DFT results

formula & symmetry & theory & result & experimental value \\
\hline
CuPtF$_{6}$ & Cc & r2SCAN & mean atomic volume 11.9 Å³ per atom & CuPtF6 (P-1): volume 12.28 Å³/atom (diffraction) \\
(001)-oriented ZrMnAl surface & Imma & r2SCAN & γ$_{surf}$ 2.03 J/m² & - \\